{"formula": "AgF2 (silver difluoride)", "sg": "P2_1/c", "xc": "HSE06", "mean atomic volume [Å3/atom]": 15.7, "experiment": "AgF2 (Pbca): volume = 13.59 Å³/atom (diffraction)"}
{"formula": "Np2MnN3", "sg": "Immm", "xc": "r2SCAN", "m(Mn) [μB]": -2.49, "m(Np) [μB]": 2.86}
{"formula": "scheelite-type silver(I) perrhenate", "xc": "r2SCAN", "mean atomic volume [Å3/atom]": 13.9, "experiment": "volume = 14.18 Å³/atom (297 K, diffraction)"}
{"formula": "ErMg (100)/ScAlN2 (010) [wurtzite (10-10)]", "xc": "r2SCAN+rVV10 with HSE06 band edges", "remark": "this method failed a lab check: a barrier's change between two metals on one substrate; 4f levels left out", "electron injection barrier [eV]": 1.37, "hole injection barrier [eV]": 2.84}
{"formula": "SmMgPd", "sg": "P-62m", "xc": "r2SCAN", "Drude plasma frequency [eV]": 3.23, "rms Fermi velocity ⟨v_F²⟩^(1/2) [×10⁵ m/s]": 3.38, "ρ0λ product [×10⁻¹⁶ Ω m²]": 17.6, "minimum plasma frequency [eV]": 2.87, "plasma frequency along the direction where it is highest [eV]": 3.84, "ρλ along the most favorable axis [×10⁻¹⁶ Ω m²]": 12.6}
{"formula": "VGaO3", "sg": "Cmcm", "xc": "r2SCAN+U", "compression modulus [GPa]": 205}
{"formula": "NbInO3", "sg": "R-3", "xc": "r2SCAN", "elastic constant C15 [GPa]": 3.1}
{"formula": "orthorhombic digallium triselenide", "xc": "r2SCAN+rVV10", "remark": "without LO-TO splitting", "highest optical phonon frequency at Γ [cm^-1]": 283}
{"formula": "Sn8AlLa2", "sg": "P4/mmm", "xc": "r2SCAN", "CIE L*": 88, "a* value": -1, "CIE b*": 4, "CIE 1976 a,b chroma": 4}
{"formula": "CdCu2GeTeS3", "sg": "Cm", "case": "electrons", "xc": "HSE06 with spin–orbit coupling", "S at carrier concentration 1e+18 cm⁻³ and T = 900 K [μV K⁻¹]": -435, "S at carrier concentration 1e+19 cm⁻³ and T = 900 K [μV K⁻¹]": -250, "S at carrier concentration 1e+20 cm⁻³ and T = 900 K [μV K⁻¹]": -128}
{"formula": "Cd4SSe3", "sg": "P-4m2", "xc": "PBEsol", "softest optical mode frequency at q = 0 (negative if unstable) [cm^-1]": 37.80, "orientation-averaged phonon thermal conductivity at 300 K [W/(m·K)]": 7.879, "in-plane (⊥ c) lattice thermal conductivity at 300 K [W/(m·K)]": 8.010, "κL,c(300 K) [W/(m·K)]": 7.618, "Tr(κL)/3 at 300 K with zero isotopic mass variance [W/(m·K)]": 8.092}
{"formula": "CdHg3Te4", "sg": "Pmn2_1", "xc": "r2SCAN+rVV10", "average phonon frequency [cm^-1]": 87, "ΘD from the first moment of the phonon DOS [K]": 168, "largest frequency gap in the phonon band structure [cm^-1]": 24, "zero-point vibrational energy [meV atom⁻¹]": 16.3, "specific heat capacity at constant volume cV (T = 298 K) [kJ/(kg K)]": 0.160}